DFT results

La2CuGe3 (Pmm2) | r2SCAN | states at the Fermi level per eV per atom of its element (La 5d): 0.78 | states at the Fermi level per eV per atom of its element (La 4f): 0.085 | states at the Fermi level per eV per atom of its element (Cu 3d): 0.087 | states at the Fermi level per eV per atom of its element (Ge 4s): 0.045 | states at the Fermi level per eV per atom of its element (Ge 4p): 0.19
AsSe3S2F (P1) | r2SCAN+D3(BJ) | hole mass (harmonic mean over directions): 0.667 m_e | shear modulus (Hill average): 6.90 GPa | Young's modulus (Hill average): 17.82 GPa | highest zone-centre vibration of the computed cell: 555.5 cm⁻¹ | Poisson's ratio (Hill average): 0.290
Ca2Sc4SiS5 (P2/m) | r2SCAN | ratio of the second-greatest to the greatest of the three principal plasma energies: 0.98 | share of sunlight that a flat surface absorbs: 64 % | transmittance of daylight through a film 200 nm thick: 0.00 % | plasmonic quality −ε1/ε2 at 555 nm: 0.00 | reflectance at 555 nm: 24 % | contrast of the reflectance between polarisations at 555 nm: 8 points
RbLiWBr6 (C2/c) | r2SCAN+U+rVV10 | mean electron effective mass: 4.00 m_e
Cu3AsS4 (Pm) | PET-OMAD-S (machine-learned potential) | energy relative to the Pmn21 order: 74.12 meV/atom
Cr5Si (Cmmm), pressurized to 5 GPa | N12 | volume: 11 Å³/atom
Ba3CmSe7 (Imm2) | r2SCAN+rVV10 | sizes of spin moments (with spin-orbit coupling, Cm): 6.53 μB | net spin moment (with spin-orbit coupling): 5.89 μB per formula unit
YbB2O4 (Pbcn) | r2SCAN | nearest neighbours (B–O): 1.33 Å | nearest neighbours (Yb–O): 2.36 Å
Pt3Te2 (R32) | HSE06 | bulk modulus: 117 GPa
SrMnS2 (Cmcm) | r2SCAN | nearest neighbours (Mn–S): 2.37 Å | nearest neighbours (Sr–S): 3.01 Å
HfRhCu (Cmcm) | r2SCAN | unscreened plasma energy of free electrons: 4.18 eV | least unscreened plasma energy over polarisations: 3.74 eV | lowest plasmon: 11.04 eV | plasmonic quality −ε1/ε2 at 633 nm: 0.08 | sunlight absorbed by an opaque piece: 40 % | daylight through a 10 nm film: 26 %
Sr6CaSn(BO3)6 (R-3) | r2SCAN shifted to the HSE06 gap | refractive index at long wavelengths: 1.71 | electronic permittivity: 2.91 | refractive index at 589 nm: 1.72 | birefringence at long wavelengths: 0.002 | birefringence at 589 nm: 0.002 | Abbe number: 63
CaPdIn3 (Pnma) | r2SCAN | field gradient Vzz (Ca): 1.68 ×10²¹ V/m² | field gradient's asymmetry (Ca): 0.45 | quadrupole coupling size (Ca): 1.66 MHz | highest NQR line (Ca): 0.349 MHz | field gradient Vzz (Pd): 0.87 ×10²¹ V/m² | field gradient's asymmetry (Pd): 0.28
Sc4Rh3Ga (P4/mmm) | r2SCAN | states at the Fermi level: 0.34 per eV per atom
Sr3Ag4Al2 (C2/m) | r2SCAN | shear modulus: 16.4 GPa | Young's modulus: 43.4 GPa | Poisson ratio: 0.32 | density: 5.30 g/cm³ | hydrostatic bulk modulus: 40.5 GPa | universal anisotropy index: 0.89
CdGaAlSe2TeS (P1) | evGW@r2SCAN | calculated smallest direct gap: 2.857 eV
β-Be3N2 | PBEsol | hole mass (harmonic mean over directions): 0.786 m_e
HfZr2CoCu2Al3 (Amm2) | r2SCAN | bulk modulus: 141 GPa
cubic KZnF3 | PBE | elastic constant C33: 116 GPa | elastic constant C44: 32.0 GPa | elastic constant C66: 32.0 GPa; vs expt.: C44 38.1 GPa
HfZrO4 (Pc), Ti incorporated on the Hf sublattice adjacent to La incorporated on the Zr sublattice (TiHf–LaZr), ordered alloy | HSE06 | transition level above valence band (0/-1): 0.86 eV | transition level below conduction band (0/-1): 4.72 eV | transition level above valence band (-1/-2): 3.90 eV | transition level below conduction band (-1/-2): 1.68 eV | transition level above valence band (-2/-3): 5.30 eV | transition level below conduction band (-2/-3): 0.28 eV
AgI2Br4 (P1) | r2SCAN+rVV10 | absorption of a small sphere in water (400 to 700 nm): 8.5 μm²/μm³ | absorption of a small sphere in water (700 to 1350 nm): 13 μm²/μm³
L12 HfAl3 (Pm-3m) | r2SCAN | bulk modulus: 114 GPa
NaMgAsO4 (I-4) | WC (remark: doubtful) | hole mass (harmonic mean over directions): 7.672 m_e
ZrGeTe3Se (Cmc2_1) | r2SCAN+SOC (remark: The undoped crystal's own electrons and holes change the coefficient by 10 μV/K or more up to 10¹⁸ per cm³ at 600 K and up to 10¹⁹ at 900 K, and the second set's often at heavier doping and lower temperature too. Those values hang on the gap, and on giving electrons and holes the same relaxation time. r2SCAN usually makes a gap too narrow. HSE06 gives these bands a gap of 0.84 eV) | undoped Seebeck coefficient (300 K): -42 μV/K | undoped Seebeck coefficient (600 K): -29 μV/K | undoped Seebeck coefficient (900 K): -7 μV/K
MgZrSi2O7 (C2) | HSE06 | calculated widest gap near the Fermi level: 6.321 eV | calculated gap between filled and empty levels: 6.321 eV
RbIrF6 (R-3m), at the lattice parameters of KIrF6 | r2SCAN | lowest optical phonon at the zone centre (negative if imaginary): -101.9 cm⁻¹
Fe3VO6 (Ibca) | r2SCAN+U | volume: 10 Å³/atom
LiBeP (P4/nmm), Al incorporated on the Be sublattice (AlBe) | DD-RSH-CAM | transition level above valence band (+1/0): 1.90 eV | transition level below conduction band (+1/0): 0.02 eV
Ti2MnNiIr2Ga2 (P-4m2) | r2SCAN | permittivity at 633 nm (ε1): 11 | permittivity at 633 nm (ε2): 24
hexagonal Y2O2S (P-3m1), at a temperature of 300 K | r2SCAN | lattice thermal conductivity (a): 18 W/(m K) | lattice thermal conductivity (b): 18 W/(m K) | lattice thermal conductivity (c): 13 W/(m K)
strontium vanadate chlorapatite (Sr5V3O12Cl) | r2SCAN | shear modulus: 32.4 GPa | Young's modulus: 82.9 GPa | Poisson ratio: 0.28 | density: 4.12 g/cm³ | hydrostatic bulk modulus: 57.3 GPa | universal anisotropy index: 0.36
SrCuTexS1−xF (x = 0.733) (P4/nmm), chemically disordered alloy | r2SCAN | volume: 20 Å³/atom